Calculated properties

Task: estimate the r2SCAN+rVV10 result for InGa3As4 (P-43m).
Answer: 300 K volume 24.01 Å³ per atom, density ρ at T = 300 K 5.39 g/cm^3, bulk modulus K$_0$ in the static approximation 70 GPa, bulk modulus B at 0 K 69 GPa, bulk modulus B at 300 K 68 GPa and C$_p$(300 K) 187.2 J/(mol K)

Task: estimate the r2SCAN meta-GGA result for Al$_5$C$_3$N (P6$_3$/mmc, hexagonal).
Answer: 300 K volume 11.22 Å³ per atom, density ρ at T = 300 K 3.04 g/cm^3, bulk modulus K$_0$ in the static approximation 180 GPa, bulk modulus B at 0 K 175 GPa, bulk modulus B at 300 K 173 GPa and C$_p$(300 K) 148.5 J/(mol K)
In the lab, Al5C3N (P63mc) shows a volume of 11.22 Å³/atom (diffraction) and a density of 3.039 g/cm³ (X-ray density, X-ray diffraction).

Q: What does r2SCAN meta-GGA give for Nb$_2$B$_3$ (niobium boride) (Cmcm, orthorhombic)?
A: The 300 K volume is 10.18 Å³ per atom, the density ρ at T = 300 K is 7.12 g/cm^3, the bulk modulus K$_0$ in the static approximation is 286 GPa, the bulk modulus B at 0 K is 279 GPa, the bulk modulus B at 300 K is 276 GPa and the C$_p$(300 K) is 87.5 J/(mol K).

Task: estimate the r2SCAN meta-GGA result for YWB4 (Pbam).
Answer: 300 K volume 10.70 Å³ per atom, density ρ at T = 300 K 8.17 g/cm^3, bulk modulus K$_0$ in the static approximation 228 GPa, bulk modulus B at 0 K 223 GPa, bulk modulus B at 300 K 221 GPa and C$_p$(300 K) 99.0 J/(mol K)

Q: What does r2SCAN meta-GGA give for Ge$_3$Si (P$\bar{4}$m2, tetragonal)?
A: The 300 K volume is 22.19 Å³ per atom, the density ρ at T = 300 K is 4.60 g/cm^3, the bulk modulus K$_0$ in the static approximation is 78 GPa, the bulk modulus B at 0 K is 77 GPa, the bulk modulus B at 300 K is 76 GPa and the C$_p$(300 K) is 89.2 J/(mol K).

Task: estimate the r2SCAN+rVV10 result for CdZn3Te4 (P-43m).
Answer: 300 K volume 29.91 Å³ per atom, density ρ at T = 300 K 5.68 g/cm^3, bulk modulus K$_0$ in the static approximation 50 GPa, bulk modulus B at 0 K 49 GPa, bulk modulus B at 300 K 48 GPa and C$_p$(300 K) 194.4 J/(mol K)

Q: What does r2SCAN meta-GGA give for scheelite-type HfGeO$_4$?
A: The 300 K volume is 10.42 Å³ per atom, the density ρ at T = 300 K is 8.37 g/cm^3, the bulk modulus K$_0$ in the static approximation is 235 GPa, the bulk modulus B at 0 K is 230 GPa, the bulk modulus B at 300 K is 227 GPa and the C$_p$(300 K) is 108.0 J/(mol K).
In the lab, it shows a volume of 10.34 Å³/atom (diffraction) and a bulk modulus of 242 GPa.

Q: What does r2SCAN meta-GGA give for Ru3Sn7 (Im-3m)?
A: The 300 K volume is 20.95 Å³ per atom, the density ρ at T = 300 K is 8.99 g/cm^3, the bulk modulus K$_0$ in the static approximation is 120 GPa, the bulk modulus B at 0 K is 118 GPa, the bulk modulus B at 300 K is 115 GPa and the C$_p$(300 K) is 247 J/(mol K).
Measurements on it find a volume of 20.46 Å³/atom (293 K, diffraction) and a bulk modulus of 118.1 GPa (powder, synchrotron X-ray diffraction in a diamond anvil cell below 8 GPa).

Task: estimate the r2SCAN meta-GGA result for L12 Cu$_3$Ag (Pm$\bar{3}$m, cubic).
Answer: 300 K volume 13.15 Å³ per atom, density ρ at T = 300 K 9.42 g/cm^3, bulk modulus K$_0$ in the static approximation 142 GPa, bulk modulus B at 0 K 139 GPa, bulk modulus B at 300 K 132 GPa and C$_p$(300 K) 99.6 J/(mol K)

Q: What does r2SCAN meta-GGA give for La2Zr2O7 (Fd-3m)?
A: The 300 K volume is 14.54 Å³ per atom, the density ρ at T = 300 K is 5.94 g/cm^3, the bulk modulus K$_0$ in the static approximation is 170 GPa, the bulk modulus B at 0 K is 166 GPa, the bulk modulus B at 300 K is 163 GPa and the C$_p$(300 K) is 228 J/(mol K).
As measured, La2Zr2O7 (Fd-3m) has a volume of 14.35 Å³/atom (diffraction), a density of 5940 kg/m³ and a bulk modulus of 168 GPa (powder, synchrotron XRD in a diamond anvil cell).

Q: What does r2SCAN meta-GGA give for Hf$_5$Ge$_3$ (hafnium germanide) (P6$_3$/mcm, hexagonal)?
A: The 300 K volume is 19.11 Å³ per atom, the density ρ at T = 300 K is 12.06 g/cm^3, the bulk modulus K$_0$ in the static approximation is 140 GPa, the bulk modulus B at 0 K is 139 GPa, the bulk modulus B at 300 K is 137 GPa and the C$_p$(300 K) is 195.2 J/(mol K).

Q: What does r2SCAN meta-GGA give for LaRu2Ge2 (I4/mmm)?
A: The 300 K volume is 18.97 Å³ per atom, the density ρ at T = 300 K is 8.51 g/cm^3, the bulk modulus K$_0$ in the static approximation is 121 GPa, the bulk modulus B at 0 K is 120 GPa, the bulk modulus B at 300 K is 116 GPa and the C$_p$(300 K) is 120.0 J/(mol K).

Q: What does r2SCAN+U give for Sr$_2$MnSi$_2$O$_7$ (P$\bar{4}$2$_1$m, tetragonal)?
A: The 300 K volume is 14.43 Å³ per atom, the density ρ at T = 300 K is 3.82 g/cm^3, the bulk modulus K$_0$ in the static approximation is 91 GPa, the bulk modulus B at 0 K is 88 GPa, the bulk modulus B at 300 K is 87 GPa and the C$_p$(300 K) is 217 J/(mol K).
When Sr2MnSi2O7 (P-421m) is measured, the volume is 14.21 Å³/atom (293 K, diffraction).

Task: estimate the r2SCAN meta-GGA result for the Sc-Ni-Ga compound ScNiGa$_2$ (Cmcm, orthorhombic).
Answer: 300 K volume 15.49 Å³ per atom, density ρ at T = 300 K 6.52 g/cm^3, bulk modulus K$_0$ in the static approximation 118 GPa, bulk modulus B at 0 K 116 GPa, bulk modulus B at 300 K 112 GPa and C$_p$(300 K) 96.4 J/(mol K)
Experimentally, it has a volume of 15.59 Å³/atom (diffraction).

Q: What does r2SCAN+U give for Fe-langasite Sr$_3$Fe$_3$NbSi$_2$O$_{14}$?
A: The 300 K volume is 13.53 Å³ per atom, the density ρ at T = 300 K is 4.29 g/cm^3, the bulk modulus K$_0$ in the static approximation is 96 GPa, the bulk modulus B at 0 K is 94 GPa, the bulk modulus B at 300 K is 93 GPa and the C$_p$(300 K) is 426 J/(mol K).

Q: What does r2SCAN meta-GGA give for BaGa$_2$B$_2$O$_7$ (Cmcm, orthorhombic)?
A: The 300 K volume is 12.51 Å³ per atom, the density ρ at T = 300 K is 4.54 g/cm^3, the bulk modulus K$_0$ in the static approximation is 86 GPa, the bulk modulus B at 0 K is 84 GPa, the bulk modulus B at 300 K is 83 GPa and the C$_p$(300 K) is 199 J/(mol K).
In the lab, it shows a volume of 12.36 Å³/atom (diffraction).

Task: estimate the r2SCAN+rVV10 result for Ga2TeS2 (I41md).
Answer: 300 K volume 25.60 Å³ per atom, density ρ at T = 300 K 4.30 g/cm^3, bulk modulus K$_0$ in the static approximation 33 GPa, bulk modulus B at 0 K 32 GPa, bulk modulus B at 300 K 32 GPa and C$_p$(300 K) 114.0 J/(mol K)

Task: estimate the r2SCAN meta-GGA result for MgAl2O4 spinel (Fd-3m).
Answer: 300 K volume 9.54 Å³ per atom, density ρ at T = 300 K 3.54 g/cm^3, bulk modulus K$_0$ in the static approximation 201 GPa, bulk modulus B at 0 K 194 GPa, bulk modulus B at 300 K 193 GPa and C$_p$(300 K) 116.2 J/(mol K)
Experimentally, it has a volume of 9.87 Å³/atom (diffraction), a density of 3.55 g/cm³ (spinel, given as specific gravity), a bulk modulus of 202 GPa (spinel) and a heat capacity of 120 J/(mol K) (spinel, 293 K).

Q: What does r2SCAN meta-GGA give for Ba2In2O5 (Ima2)?
A: The 300 K volume is 17.24 Å³ per atom, the density ρ at T = 300 K is 6.25 g/cm^3, the bulk modulus K$_0$ in the static approximation is 103 GPa, the bulk modulus B at 0 K is 100 GPa, the bulk modulus B at 300 K is 98 GPa and the C$_p$(300 K) is 195.3 J/(mol K).
Experimentally, Ba2In2O5 (Ima2) has a volume of 16.97 Å³/atom (diffraction).

Task: estimate the r2SCAN meta-GGA result for CNAS (Ca$_3$Al$_3$NbSi$_2$O$_{14}$).
Answer: 300 K volume 12.01 Å³ per atom, density ρ at T = 300 K 3.45 g/cm^3, bulk modulus K$_0$ in the static approximation 111 GPa, bulk modulus B at 0 K 108 GPa, bulk modulus B at 300 K 106 GPa and C$_p$(300 K) 398 J/(mol K)

Task: estimate the r2SCAN meta-GGA result for LaYO$_2$(O$_2$) (Cm, monoclinic).
Answer: 300 K volume 14.30 Å³ per atom, density ρ at T = 300 K 5.65 g/cm^3, bulk modulus K$_0$ in the static approximation 140 GPa, bulk modulus B at 0 K 137 GPa, bulk modulus B at 300 K 134 GPa and C$_p$(300 K) 124.2 J/(mol K)

Q: What does r2SCAN meta-GGA give for orthorhombic Ti$_3$Sn?
A: The 300 K volume is 18.24 Å³ per atom, the density ρ at T = 300 K is 5.97 g/cm^3, the bulk modulus K$_0$ in the static approximation is 110 GPa, the bulk modulus B at 0 K is 108 GPa, the bulk modulus B at 300 K is 105 GPa and the C$_p$(300 K) is 96.8 J/(mol K).
As measured, Ti3Sn (P63/mmc) has a density of 6 g/cm³.

Q: What does r2SCAN+rVV10 give for 2H-SnS$_2$ (P$\bar{3}$m1, trigonal)?
A: The 300 K volume is 23.34 Å³ per atom, the density ρ at T = 300 K is 4.34 g/cm^3, the bulk modulus K$_0$ in the static approximation is 25 GPa, the bulk modulus B at 0 K is 24 GPa, the bulk modulus B at 300 K is 22 GPa and the C$_p$(300 K) is 68.1 J/(mol K).
In experiments on it, the density is 4.5 g/cm³ (288 to 298 K), the bulk modulus is 27.9 GPa and the heat capacity is 70.1 J/(mol K) (298.15 K).

Q: What does r2SCAN meta-GGA give for MgMoN$_2$ (magnesium molybdenum nitride) (P6$_3$/mmc, hexagonal)?
A: The 300 K volume is 9.74 Å³ per atom, the density ρ at T = 300 K is 6.32 g/cm^3, the bulk modulus K$_0$ in the static approximation is 263 GPa, the bulk modulus B at 0 K is 256 GPa, the bulk modulus B at 300 K is 254 GPa and the C$_p$(300 K) is 68.4 J/(mol K).
As measured, it has a volume of 9.68 Å³/atom (298 K, diffraction).